Calculated properties

| Formula | Symmetry | Case | Functional | Result | measured |
|---|---|---|---|---|---|
| EuCrF6 | Fm-3m, no. 225 | - | r²SCAN+U shifted to the HSE06 gap | long-wavelength limit of the optical refractive index n_∞ 1.51; high-frequency relative permittivity 2.29; index of refraction at 589 nm 1.59; constringence 5.7; energy at which direct absorption first reaches 1 per micrometre 3.14 eV; calculated absorption onset energy minus bandgap 0.04 eV | - |
| beta-TaNO | P21/c | at 20 GPa | r²SCAN | calculated smallest valence-to-conduction band gap at the same k-point 2.460 eV | TaNO (P21/c) at ambient pressure: smallest direct gap = 2.67 eV (powder, optical) |